With HISS, we obtain for AlAs3Ga4Sb2 (R3m, No. 160) ((10-10) biaxial strain, ε = -1.2%) a theoretical band gap of 0.78 eV. With HSE06, we obtain for BiPS4 (P21/c, No. 14) a theoretical band gap of 2.75 eV. Calculations on Cr3Si (Pm-3n, No. 223) ((001) biaxial strain, ε = -1.2%) with PBEsol+DMFT yield a theoretical band gap of 0.00 eV. Experimentally, unstrained Cr3Si (A15, Pm-3n) has a band gap of 0 eV (metallic, no gap). With r2SCAN+D3(BJ), we obtain for BiInSe3 (R3m) a theoretical band gap of 1.06 eV. In experiments on BiInSe3 (alloy, R-3m), the band gap is 0.85 eV (film, optical). With r2SCANh, we obtain for Mg6O32Ti9Zn8 (R-3m, No. 166) a theoretical band gap of 4.05 eV. With LDA, we obtain for CdMnOS (Pmmn, No. 59) (↑↑↓↓) a theoretical band gap of 0.00 eV. Calculations on GaI3LiNa (P21/m, No. 11) with r2SCAN+rVV10 yield a theoretical band gap of 3.14 eV. Calculations on HfS3 (P21/m) with DD-RSH-CAM with spin-orbit coupling yield a theoretical band gap of 2.24 eV. As measured, HfS3 (P21/m) has an optical gap of 1.95 eV (ZrSe3 type, diffuse reflectance spectroscopy). With optB88-vdW, we obtain for C12H16Cl2AuN4O2 (P-1, No. 2) ((001) in-plane biaxial strain of +1.6%, no out-of-plane cell relaxation) a theoretical band gap of 0.00 eV. Calculations on Cs2RbAlAs2 (Ibam) with HSE06 yield a theoretical band gap of 1.23 eV. Calculations on C4H12N2O10Se2V2 (P21/c) with HSE06 yield a theoretical band gap of 4.24 eV. Calculations on Br2Pb2Se (R-3m, No. 166) (under uniaxial strain of -2.4% in the [1-100] direction) with HSE06 yield a theoretical band gap of 2.03 eV.